Calculated properties

compound, space group, system, method, result, experiment
triclinic TiNbO3N, P-1, -, r2SCAN, density 5.49 g/cm³; energy above competing phases 48 meV/atom; cohesive energy 6.68 eV/atom, -
orthorhombic MgCd2STe2, Imm2, -, PET-OMat-S (machine-learned potential), lowest optical phonon at the zone centre (negative if imaginary) 34.52 cm⁻¹, -
cubic MgHgIn4S8, F-43m, -, r2SCAN, hole mass (harmonic mean over directions) 1.202 m_e, -
beta-calcium nitride, -, -, r2SCAN, magnetic moment 0.0 μB per atom, -
monoclinic AsOBr, C2, -, the Bethe-Salpeter equation (on r2SCAN's bands), binding energy of the lowest singlet exciton by the Bethe-Salpeter equation 0.550 eV; height of the first bright exciton above the lowest singlet 0.000 meV; total oscillator strength of the first bright exciton 2.66 per nm³; best-polarised oscillator strength of the first bright exciton 8.0 per nm³; height of the lowest singlet exciton above the lowest triplet 726.4 meV, -
germanium, -, -, MS2, volume 23 Å³ per atom, volume = 22.63 Å³/atom (diffraction)
orthorhombic ordered Mg0.75Cd0.25O, Cmmm, -, r2SCAN, electron effective mass 0.32 electron masses, -
trigonal Pb3Zn4S4, P3m1, -, PBEsol, density 6.63 g/cm³; states at Fermi level 0.17 per eV per atom, -
monoclinic ordered KTe0.5S1.5, Cc, -, HSEsol, magnetic moment 0.0 μB per atom, -
triclinic Mn3Al8O18, P-1, -, r2SCAN+U, density 4.26 g/cm³; energy above competing phases 16 meV/atom, -
hexagonal Zr2RuC, P6_3/mmc, -, AM05, density of states within about 0.2 eV of the Fermi level 0.673 states/eV per atom, -
monoclinic Ga2AlPAs2, Pm, "biaxial ε_∥ = -1%, (001) plane", PBEsol, volume 22 Å³ per atom, -